Calculations on PbFCl-type CaClH with r²SCAN shifted to the HSE06 gap yield a long-wavelength refractive index of 1.87, a high-frequency dielectric constant ε$_∞$ of 3.49, a RI at 589 nm of 1.90, an optical birefringence (λ → ∞) of 0.003, an optical birefringence at 589 nm of 0.000 and a constringence of 33.

With r²SCAN+U shifted to the HSE06 gap, we obtain for MoO$_7$P$_2$ (Pa-3) a long-wavelength refractive index of 1.79, a high-frequency dielectric constant ε$_∞$ of 3.21, a RI at 589 nm of 1.81, a lowest photon energy with direct absorption coefficient α$_{dir}$ ≥ 1 μm⁻¹ of 1.73 eV, a calculated excess of the optical onset over the energy gap of 0.02 eV and a lowest photon energy with direct absorption coefficient α$_{dir}$ ≥ 10 μm⁻¹ of 3.53 eV.

With r²SCAN+U shifted to the HSE06 gap, we obtain for Mn7SiO12 (I41/acd) a long-wavelength refractive index of 2.40, a high-frequency dielectric constant ε$_∞$ of 5.74, a RI at 589 nm of 2.46, an optical birefringence (λ → ∞) of 0.060, an optical birefringence at 589 nm of 0.317 and a lowest photon energy with direct absorption coefficient α$_{dir}$ ≥ 1 μm⁻¹ of 1.64 eV.

Calculations on NiO$_4$S (Cmcm) with r²SCAN+U shifted to the HSE06 gap yield a long-wavelength refractive index of 1.73, a high-frequency dielectric constant ε$_∞$ of 3.00, a RI at 589 nm of 1.75, an optical birefringence (λ → ∞) of 0.027, an optical birefringence at 589 nm of 0.027 and a constringence of 58. When it is measured, the refractive index is 1.723 (powder, at 589 nm, greatest principal value, grain immersion in white light).

With r²SCAN shifted to the HSE06 gap, we obtain for BaMo$_2$O$_8$Tl$_2$ (R-3m) a long-wavelength refractive index of 2.06, a high-frequency dielectric constant ε$_∞$ of 4.24, a RI at 589 nm of 2.12, an optical birefringence (λ → ∞) of 0.010, an optical birefringence at 589 nm of 0.016 and a constringence of 25.

Calculations on CrInSe$_3$ (Pnma) with r²SCAN+rVV10 shifted to the HSE06 gap yield a long-wavelength refractive index of 2.79, a high-frequency dielectric constant ε$_∞$ of 7.80, a RI at 589 nm of 3.45, an optical birefringence (λ → ∞) of 0.095, an optical birefringence at 589 nm of 0.331 and a lowest photon energy with direct absorption coefficient α$_{dir}$ ≥ 1 μm⁻¹ of 2.06 eV.

Calculations on C$_7$H$_6$N$_4$ (P2$_1$/c) with r²SCAN+rVV10 shifted to the HSE06 gap yield a long-wavelength refractive index of 1.81, a high-frequency dielectric constant ε$_∞$ of 3.29, a RI at 589 nm of 1.87, an optical birefringence (λ → ∞) of 0.435, an optical birefringence at 589 nm of 0.491 and a constringence of 20.

With r²SCAN+rVV10 shifted to the HSE06 gap, we obtain for Br$_4$KNbO (C2) a long-wavelength refractive index of 2.11, a high-frequency dielectric constant ε$_∞$ of 4.46, a RI at 589 nm of 2.28, an optical birefringence (λ → ∞) of 0.230, an optical birefringence at 589 nm of 0.375 and a constringence of 6.5.